Compound & Symmetry & Case & expt. & Theory & V/N [Å3/atom] \\
\hline
FeCuAsI & C2/m & - & - & r²SCAN+rVV10 & 21.9 \\
Ti-Ag-Zn compound Ti$_4$AgZn & P4/mmm, tetragonal & - & - & PBEsol & 16.1 \\
La-Ni-Ga compound La$_3$Ni$_4$Ga$_2$ & C2/m, monoclinic & -1.6% biaxial strain in the (100) plane & unstrained La3Ni4Ga2 (C2/m): volume = 19.89 Å³/atom (diffraction) & MACE-MPA-0 (machine-learned potential) & 19.6 \\
yttrium silicide Y$_4$Si$_7$ & Pmm2, orthorhombic & - & - & r²SCAN & 20.1 \\
titanium niobium oxide Ti$_2$NbO$_6$ & P-31m, trigonal & - & - & r²SCAN & 10.6 \\
cobalt boride Co$_3$B$_2$ & Imma, orthorhombic & - & - & PBEsol & 8.7 \\
GeS$_2$ & P4$_1$2$_1$2, tetragonal & - & GeS2 (I-42d): volume = 22.88 Å³/atom (diffraction) & LDA & 21.8 \\
yttrium scandium sulfide YSc$_2$S$_3$ & P-3m1, trigonal & - & - & LDA & 17.7 \\
manganese telluride MnTe$_2$ & P-3m1, trigonal & - & MnTe2 (Pa-3): volume = 27.89 Å³/atom (diffraction) & BEEF-vdW & 27.5 \\
BaCu2S2 & I4/mmm & - & BaCu2S2 (Pnma): volume = 19.51 Å³/atom (diffraction) & r²SCAN & 19.1 \\
lithium thulium zirconium selenide LiTmZrSe$_4$ & P4$_1$22, tetragonal & - & - & r²SCAN+rVV10 & 25.3 \\
CsKCuBrCl$_6$ & P4$_2$/mmc, tetragonal & - & - & r²SCAN & 29.7 \\